DFT results

CsBi2CuS4 (Cmc21) by r²SCAN+rVV10 => highest phonon frequency 317 cm-1, highest longitudinal phonon frequency at gamma 308 cm-1, mean phonon frequency 138 cm-1, Debye temperature of the mean phonon frequency 264 K, widest phonon gap 28 cm-1, zero point energy 25.6 meV/atom
MgZnSi2P4 (I-4) by r2SCAN => highest phonon frequency 512 cm-1, highest longitudinal phonon frequency at gamma 512 cm-1, mean phonon frequency 292 cm-1, Debye temperature of the mean phonon frequency 560 K, widest phonon gap 34 cm-1, zero point energy 54.3 meV/atom
BaPtAsO6 (P312) by r2SCAN (remark: may be too low, without LO-TO splitting) => highest phonon frequency 704 cm-1
CuGe2P3 (Cc) by r2SCAN => highest phonon frequency 405 cm-1, highest longitudinal phonon frequency at gamma 405 cm-1, mean phonon frequency 247 cm-1, Debye temperature of the mean phonon frequency 475 K, widest phonon gap 91 cm-1, zero point energy 46.0 meV/atom; vs measured: CuGe2P3 (alloy, F-43m): Debye temperature 429 K (from elastic constants, quoted from the elastic-constant study of Tu Hailing et al.)
Ba3PtS2 (Immm) by r²SCAN+rVV10 => highest phonon frequency 242 cm-1, highest longitudinal phonon frequency at gamma 242 cm-1, mean phonon frequency 112 cm-1, Debye temperature of the mean phonon frequency 215 K, widest phonon gap 29 cm-1, zero point energy 20.8 meV/atom
ZrCuSiP (P4/nmm) by r2SCAN => highest phonon frequency 370 cm-1, mean phonon frequency 232 cm-1, Debye temperature of the mean phonon frequency 445 K, widest phonon gap 0 cm-1, zero point energy 43.1 meV/atom, isochoric specific heat at 298 K 0.417 J/(g K)
SrBi3 (Pm-3m) by r²SCAN+rVV10 => highest phonon frequency 120 cm-1, mean phonon frequency 63 cm-1, Debye temperature of the mean phonon frequency 121 K, widest phonon gap 11 cm-1, zero point energy 11.8 meV/atom, isochoric specific heat at 298 K 0.138 J/(g K)
AgInCr4Se8 (F-43m) by r2SCAN (remark: may be too low, without LO-TO splitting) => highest phonon frequency 290 cm-1
TaON (C2/m) by r2SCAN => highest phonon frequency 1039 cm-1, highest longitudinal phonon frequency at gamma 1039 cm-1, mean phonon frequency 384 cm-1, Debye temperature of the mean phonon frequency 736 K, widest phonon gap 0 cm-1, zero point energy 71.4 meV/atom
olivine-type NaEuGeO4 by r2SCAN => highest phonon frequency 820 cm-1, highest longitudinal phonon frequency at gamma 820 cm-1, mean phonon frequency 330 cm-1, Debye temperature of the mean phonon frequency 634 K, widest phonon gap 120 cm-1, zero point energy 61.4 meV/atom
Hf2Ge (I4/mcm) by r2SCAN => highest phonon frequency 249 cm-1, mean phonon frequency 148 cm-1, Debye temperature of the mean phonon frequency 284 K, widest phonon gap 0 cm-1, zero point energy 27.5 meV/atom, isochoric specific heat at 298 K 0.166 J/(g K)
GaGeO3 (P-31m) by r2SCAN => highest phonon frequency 798 cm-1, mean phonon frequency 395 cm-1, Debye temperature of the mean phonon frequency 758 K, widest phonon gap 91 cm-1, zero point energy 73.5 meV/atom, isochoric specific heat at 298 K 0.478 J/(g K)
L12 Mn3Ge by r2SCAN => highest phonon frequency 283 cm-1, mean phonon frequency 184 cm-1, Debye temperature of the mean phonon frequency 353 K, widest phonon gap 0 cm-1, zero point energy 34.2 meV/atom
SrCrO4 (I41/a) by r2SCAN => highest phonon frequency 993 cm-1, highest longitudinal phonon frequency at gamma 993 cm-1, mean phonon frequency 385 cm-1, Debye temperature of the mean phonon frequency 738 K, widest phonon gap 433 cm-1, zero point energy 71.6 meV/atom
MnInCrS4 (Imma) by r2SCAN => highest phonon frequency 374 cm-1, highest longitudinal phonon frequency at gamma 374 cm-1, mean phonon frequency 218 cm-1, Debye temperature of the mean phonon frequency 418 K, widest phonon gap 0 cm-1, zero point energy 40.5 meV/atom
Gd2VO4(AsO4) (I-4m2) by r2SCAN => highest phonon frequency 944 cm-1, highest longitudinal phonon frequency at gamma 936 cm-1, mean phonon frequency 380 cm-1, Debye temperature of the mean phonon frequency 730 K, widest phonon gap 262 cm-1, zero point energy 70.7 meV/atom
RbNa5Be8O11 (P-1) by r2SCAN => highest phonon frequency 1133 cm-1, highest longitudinal phonon frequency at gamma 1133 cm-1, mean phonon frequency 470 cm-1, Debye temperature of the mean phonon frequency 901 K, widest phonon gap 0 cm-1, zero point energy 87.3 meV/atom
CsNaSe (P4/nmm) by r²SCAN+rVV10 => highest phonon frequency 215 cm-1, highest longitudinal phonon frequency at gamma 215 cm-1, mean phonon frequency 107 cm-1, Debye temperature of the mean phonon frequency 205 K, widest phonon gap 11 cm-1, zero point energy 19.9 meV/atom
MgZnSnO4 (Imma) by r2SCAN => highest phonon frequency 695 cm-1, highest longitudinal phonon frequency at gamma 695 cm-1, mean phonon frequency 369 cm-1, Debye temperature of the mean phonon frequency 707 K, widest phonon gap 0 cm-1, zero point energy 68.5 meV/atom
SnB5O7F3 (Cmc21) by r2SCAN => highest phonon frequency 1502 cm-1, highest longitudinal phonon frequency at gamma 1484 cm-1, mean phonon frequency 605 cm-1, Debye temperature of the mean phonon frequency 1161 K, widest phonon gap 88 cm-1, zero point energy 112.5 meV/atom
NbNiIn (F-43m) by r2SCAN (remark: may be too low, without LO-TO splitting) => highest phonon frequency 272 cm-1
C12H24CaCl2N6O7 (C2) by r²SCAN+rVV10 => highest phonon frequency 3691 cm-1, highest longitudinal phonon frequency at gamma 3691 cm-1, mean phonon frequency 1137 cm-1, Debye temperature of the mean phonon frequency 2181 K, widest phonon gap 970 cm-1, zero point energy 211.5 meV/atom
BaCaMg2Ge2 (P-3m1) by r2SCAN (remark: may be too low, without LO-TO splitting) => highest phonon frequency 303 cm-1
Ba3LaO4 (Pmn21) by r2SCAN (remark: has imaginary modes; may be too low, without LO-TO splitting) => highest phonon frequency 455 cm-1
Mg2Cd3TeS4 (I-4m2) by r²SCAN+rVV10 => highest phonon frequency 378 cm-1, highest longitudinal phonon frequency at gamma 377 cm-1, mean phonon frequency 188 cm-1, Debye temperature of the mean phonon frequency 360 K, widest phonon gap 20 cm-1, zero point energy 34.9 meV/atom
ZrTi2Ni9 (R-3m) by r2SCAN => highest phonon frequency 301 cm-1, mean phonon frequency 204 cm-1, Debye temperature of the mean phonon frequency 392 K, widest phonon gap 0 cm-1, zero point energy 38.0 meV/atom, isochoric specific heat at 298 K 0.384 J/(g K)
Sr3MoO6 (R-3) by r2SCAN => highest phonon frequency 755 cm-1, mean phonon frequency 308 cm-1, Debye temperature of the mean phonon frequency 590 K, widest phonon gap 53 cm-1, zero point energy 57.2 meV/atom, isochoric specific heat at 298 K 0.445 J/(g K)
PtGeSe4 (C2/m) by r²SCAN+rVV10 => highest phonon frequency 257 cm-1, highest longitudinal phonon frequency at gamma 257 cm-1, mean phonon frequency 163 cm-1, Debye temperature of the mean phonon frequency 313 K, widest phonon gap 0 cm-1, zero point energy 30.4 meV/atom
Zr2FeNiSb2 (I-42d) by r2SCAN => highest phonon frequency 300 cm-1, highest longitudinal phonon frequency at gamma 300 cm-1, mean phonon frequency 183 cm-1, Debye temperature of the mean phonon frequency 351 K, widest phonon gap 0 cm-1, zero point energy 34.0 meV/atom
ReCl3 (R-3m) by r²SCAN+rVV10 => highest phonon frequency 399 cm-1, highest longitudinal phonon frequency at gamma 399 cm-1, mean phonon frequency 208 cm-1, Debye temperature of the mean phonon frequency 399 K, widest phonon gap 33 cm-1, zero point energy 38.7 meV/atom
SrIn2Se4 (Cccm) by r²SCAN+rVV10 => highest phonon frequency 251 cm-1, mean phonon frequency 127 cm-1, Debye temperature of the mean phonon frequency 244 K, widest phonon gap 0 cm-1, zero point energy 23.6 meV/atom, isochoric specific heat at 298 K 0.265 J/(g K)
YbTaO4 (P2/c) by r2SCAN => highest phonon frequency 822 cm-1, highest longitudinal phonon frequency at gamma 822 cm-1, mean phonon frequency 360 cm-1, Debye temperature of the mean phonon frequency 690 K, widest phonon gap 0 cm-1, zero point energy 66.9 meV/atom